Simulation summary

high-temperature cubic KClO₄ / r2SCAN / E_f: -0.68 eV/atom; vs experiment: KClO4 (Pnma): formation enthalpy -432.8 kJ/mol (298.15 K, evaluated thermochemical table)
Cl4 Cr1 Cs2 (Cmce, orthorhombic) / PBE+U / E_f: -1.91 eV/atom
As1 N1 Sr3 (Pnma, orthorhombic) / PBE / E_f: -0.90 eV/atom
Ag1 Ca2 S4 Y1 (P2/m, monoclinic) / r2SCAN / E_f: -1.97 eV/atom
Hf2 N2 Nb1 (I4/mmm, tetragonal) / PBE / E_f: -1.27 eV/atom
Rb2GeTeSe2 (C2/m) / r2SCAN+rVV10 / E_f: -0.94 eV/atom
K2 Ni3 Te4 (Fmmm, orthorhombic) / r2SCAN+rVV10 / E_f: -0.50 eV/atom
Cs1 O6 Os1 Te1 (Imma, orthorhombic) / r2SCAN+rVV10 / E_f: -1.40 eV/atom
Cu3 K2 Se3 (P6̄2m, hexagonal) / r2SCAN / E_f: -0.65 eV/atom
Al1 Ru3 (Immm, orthorhombic) / PBEsol / E_f: -0.12 eV/atom
Ga5 Lu1 Ni1 (P4/mmm, tetragonal) / r2SCAN / E_f: -0.46 eV/atom
Al9 Fe8 Nb3 (P4/mmm, tetragonal) / r2SCAN / E_f: -0.17 eV/atom
Be1 S4 Zn3 (P4̄3m, cubic) / PET-OMAD-S (machine-learned potential) / E_f: -0.88 eV/atom
B4 Cu1 Nb1 (P6/mmm, hexagonal) / r2SCAN / E_f: -0.18 eV/atom
Bi1 S2 (C2/m, monoclinic) / LDA (remark: doubtful: it includes the strain energy of another functional's geometry) / E_f: -0.40 eV/atom
ordered Zr₀.₅Ti₀.₅N (P4/mmm, tetragonal) / PET-OMAD-S (machine-learned potential) / E_f: -1.89 eV/atom